According to r2SCAN, Cu7Zn4Al intermetallic (P-1) has an energy above the hull (EAH) of 20 meV/atom, an E_coh of 3.18 eV atom⁻¹, a Fermi-level density of states of 0.26 per eV per atom, an unenhanced Sommerfeld coefficient γ of 7.3 mJ/(mol K²) and a ρ of 8.23 g/cc.

At the PET-OMAD-S (machine-learned potential) level, zircon-type scandium vanadate (ScVO4) (I41/amd) shows a minimum optical phonon frequency ω_min at the Γ point (imaginary modes negative) of 107.4 1/cm, a coefficient of linear expansion at 300 K averaged over the three principal axes of 5.708 ppm/°C, a mode-averaged Grüneisen parameter at T = 300 K of 0.982, a heat capacity at constant pressure (300 K) of 111.60 J/(mol K) and an entropy (298.15 K) of 112.20 J/(mol K). Measurements on it find a linear thermal expansion coefficient of 3.9 10⁻⁶/K (zircon, along a, 293 to 1473 K, high-temperature XRD).

At the PET-MAD, harmonic, at constant volume, on a structure that the potential relaxed and DFT didn't level, nickel indium oxide (NiIn2O5) (C2/m) shows a harmonic vibrational heat capacity at T = 298 K using a machine-learning force field (MLFF) of 148.8 J/(mol K).

At the PBEsol+DMFT level, a (0 1 0) slab of Sc3Ru2Co intermetallic (Cmmm) (6.6 Å slab) shows an electronic heat capacity coefficient of 29.172 mJ/(mol K²).

According to r2SCAN, harmonic, at constant volume, Li2O2 (P-6m2) has a lattice specific heat at 298 K in the harmonic approximation (r2SCAN) of 72.8 J/(mol K). When Li2O2 (P63/mmc) is measured, the heat capacity is 70.6 J/(mol K) (298 K).

According to r2SCAN, hafnium zinc nitride (Hf3Zn3N) (Fd-3m) has an energy above the hull (EAH) of 0.0 meV/atom, an E_coh of 4.84 eV atom⁻¹, a Fermi-level density of states of 0.46 per eV per atom, an unenhanced Sommerfeld coefficient γ of 7.63 mJ/(mol K²), a ρ of 11.63 g/cc and a ΔEf with SOC of -0.797 eV atom⁻¹.

According to r2SCAN, HfTi5Fe4 intermetallic (P4/mmm) has an energy above the hull (EAH) of 50 meV/atom, an E_coh of 4.98 eV atom⁻¹, a Fermi-level density of states of 0.53 per eV per atom, an unenhanced Sommerfeld coefficient γ of 12.6 mJ/(mol K²), a ρ of 7.61 g/cc and a ΔEf with SOC of -0.139 eV atom⁻¹.

According to r2SCAN+rVV10, La2GeSe (C2/c) has an energy above the hull (EAH) of 1 meV/atom, an E_coh of 5.49 eV atom⁻¹, a Fermi-level density of states of 0.16 per eV per atom, an unenhanced Sommerfeld coefficient γ of 1.52 mJ/(mol K²) and a ρ of 6.02 g/cc.

According to r2SCAN, PaNiAs (P-6m2) has an energy above the hull (EAH) of 0.0 meV/atom, an E_coh of 5.56 eV atom⁻¹, a Fermi-level density of states of 0.19 per eV per atom, an unenhanced Sommerfeld coefficient γ of 1.32 mJ/(mol K²), a ρ of 11.21 g/cc and a ΔEf with SOC of -0.947 eV atom⁻¹.

At the harmonic phonons (r2SCAN, with PBEsol+U's Born charges) level, chromium protactinium oxide (CrPaO5) (P21/c) shows an upper edge divided by lower edge of the lowest-frequency gap in the r2SCAN phonon spectrum (set to 1 without a gap) of 1.06, a ZPVE (r²SCAN) of 68.7 meV/atom, a r2SCAN vibrational entropy at 298 K of 139.3 J/(mol K) and a lattice specific heat at 298 K in the harmonic approximation (r2SCAN) of 132.3 J/(mol K).

At the r2SCAN level, Ni2In3 with Ag on 4 of 8 Ni sites and Zn on 6 of 12 In sites shows a volume change relative to the constituent elements of -2.28 %, a heat of formation (ΔH_form) of -0.112 eV/atom and a reaction energy for formation from competing phases of 0.045 eV/atom.

At the r2SCAN level, Sr2PdZn3Sn4 intermetallic (P-4m2) shows an energy above the hull (EAH) of 43 meV/atom, an E_coh of 2.98 eV atom⁻¹, a Fermi-level density of states of 0.35 per eV per atom, an unenhanced Sommerfeld coefficient γ of 8.3 mJ/(mol K²), a ρ of 6.58 g/cc and a ΔEf with SOC of -0.468 eV atom⁻¹.

According to r2SCAN, bismuth zinc scandium oxide (BiZn2ScO6) (R3) has a CV,m at 50 K of 33 J/(mol K), a CV,m at 100 K of 86 J/(mol K), a CV,m at 200 K of 161 J/(mol K), a CV,m at 298 K of 199 J/(mol K), a CV,m at 600 K of 234 J/(mol K) and a CV,m at 1000 K of 244 J/(mol K).

At the r2SCAN level, magnesium platinum germanide (Mg7PtGe2) (P3m1) shows an energy above the hull (EAH) of 68 meV/atom, an E_coh of 2.93 eV atom⁻¹, a Fermi-level density of states of 0.21 per eV per atom, an unenhanced Sommerfeld coefficient γ of 5.0 mJ/(mol K²), a ρ of 4.18 g/cc and a ΔEf with SOC of -0.386 eV atom⁻¹.

At the r2SCAN level, Hf5CN4 (R-3m) shows an energy above the hull (EAH) of 28 meV/atom, an E_coh of 7.61 eV atom⁻¹, a Fermi-level density of states of 0.27 per eV per atom, an unenhanced Sommerfeld coefficient γ of 6.4 mJ/(mol K²), a ρ of 13.54 g/cc and a ΔEf with SOC of -1.745 eV atom⁻¹.

At the r2SCAN+rVV10 level, lanthanum iridium antimonide (La3IrSb) (Pnma) shows an energy above the hull (EAH) of 32 meV/atom, an E_coh of 5.61 eV atom⁻¹, a Fermi-level density of states of 0.54 per eV per atom, an unenhanced Sommerfeld coefficient γ of 6.40 mJ/(mol K²), a ρ of 7.83 g/cc and a ΔEf with SOC of -0.987 eV atom⁻¹.

According to r2SCAN, Y5ScIn3 intermetallic (P-62m) has an energy above the hull (EAH) of 11 meV/atom, an E_coh of 4.02 eV atom⁻¹, a Fermi-level density of states of 0.49 per eV per atom, an unenhanced Sommerfeld coefficient γ of 10.44 mJ/(mol K²) and a ρ of 5.57 g/cc.

According to PBEsol, SiGe (I212121) has a minimum optical phonon frequency ω_min at the Γ point (imaginary modes negative) of 93.90 1/cm, a coefficient of linear expansion at 300 K averaged over the three principal axes of 3.668 ppm/°C, a mode-averaged Grüneisen parameter at T = 300 K of 0.531, a heat capacity at constant pressure (300 K) of 43.18 J/(mol K) and an entropy (298.15 K) of 51.82 J/(mol K).

According to PBEsol+DMFT, iron digermanide (FeGe2) (P42/mnm) has an electronic heat capacity coefficient of 0.537 mJ/(mol K²).

According to r2SCAN, Ti4MoMn5 intermetallic (P4/mmm) has an E_coh of 4.12 eV atom⁻¹, a Fermi-level density of states of 0.58 per eV per atom, an unenhanced Sommerfeld coefficient γ of 13.7 mJ/(mol K²) and a ρ of 6.99 g/cc.

At the r2SCAN level, yttrium silver silicide (Y2AgSi) (Amm2) shows an energy above the hull (EAH) of 42 meV/atom, an E_coh of 4.53 eV atom⁻¹, a Fermi-level density of states of 0.51 per eV per atom, an unenhanced Sommerfeld coefficient γ of 4.76 mJ/(mol K²) and a ρ of 5.47 g/cc.

At the PET-MAD, harmonic, at constant volume, on a structure that the potential relaxed and DFT didn't level, barium hafnium rhenium nitride (Ba2HfReN5) (I4/mmm) shows a harmonic vibrational heat capacity at T = 298 K using a machine-learning force field (MLFF) of 178.2 J/(mol K).

According to PBEsol, SnHfSi2O8 (Cmmm) has a minimum optical phonon frequency ω_min at the Γ point (imaginary modes negative) of 89.25 1/cm, a direction-averaged optical dielectric constant of 4.201, a coefficient of linear expansion at 300 K averaged over the three principal axes of 4.248 ppm/°C, a mode-averaged Grüneisen parameter at T = 300 K of 1.101, a heat capacity at constant pressure (300 K) of 208.3 J/(mol K) and an entropy (298.15 K) of 175.0 J/(mol K).

According to r2SCAN, sodium ytterbium tantalum oxide (Na3YbTa4O12) (Pm) has an energy above the hull (EAH) of 7 meV/atom, an E_coh of 6.53 eV atom⁻¹, a Fermi-level density of states of 0.20 per eV per atom, an unenhanced Sommerfeld coefficient γ of 9.6 mJ/(mol K²), a ρ of 8.12 g/cc and a ΔEf with SOC of -2.969 eV atom⁻¹.

At the PET-OMAD-S (machine-learned potential) level, cubic gallium nitride (GaN) shows a coefficient of linear expansion at 300 K averaged over the three principal axes of 4.085 ppm/°C, a mode-averaged Grüneisen parameter at T = 300 K of 0.843, a heat capacity at constant pressure (300 K) of 35.94 J/(mol K) and an entropy (298.15 K) of 33.62 J/(mol K). When GaN (P63mc) is measured, the heat capacity is 35.4 J/(mol K) (single crystal, 298 K, DSC) and the standard entropy is 36.4 J/(mol K) (at 298 K, by low-temperature heat-capacity calorimetry). When GaN (hexagonal, P63mc) is measured, the linear thermal expansion coefficient is 5.59 10⁻⁶/K.

At the r2SCAN level, TiNb4C4 (I4/m) shows an energy above the hull (EAH) of 16 meV/atom, an E_coh of 7.50 eV atom⁻¹, a Fermi-level density of states of 0.42 per eV per atom, an unenhanced Sommerfeld coefficient γ of 8.91 mJ/(mol K²) and a ρ of 7.03 g/cc.

At the PBEsol+DMFT level, Fe2CrCSn (P4/mmm) (+1.5% uniaxial strain along [001]) shows an electronic heat capacity coefficient of 104.00 mJ/(mol K²).

According to PBEsol+DMFT, TiZr3 (Pm-3m) has an electronic heat capacity coefficient of 16.288 mJ/(mol K²).

At the r2SCAN level, IrRh (P-6m2) shows an entropy (298.15 K) of 70.66 J/(mol K).

According to PBEsol+DMFT, MoW2N3 (R32) has an electronic heat capacity coefficient of 7.686 mJ/(mol K²).

At the r2SCAN level, Ca2Ni2Sn intermetallic (C2/c) shows an energy above the hull (EAH) of 93 meV/atom, an E_coh of 3.71 eV atom⁻¹, a Fermi-level density of states of 0.73 per eV per atom, an unenhanced Sommerfeld coefficient γ of 8.60 mJ/(mol K²), a ρ of 5.08 g/cc and a ΔEf with SOC of -0.367 eV atom⁻¹.

At the r2SCAN level, ZnMn4N3 (P63/mmc) shows an energy above the hull (EAH) of 32 meV/atom, an E_coh of 4.07 eV atom⁻¹, a Fermi-level density of states of 0.30 per eV per atom, an unenhanced Sommerfeld coefficient γ of 5.76 mJ/(mol K²) and a ρ of 6.40 g/cc.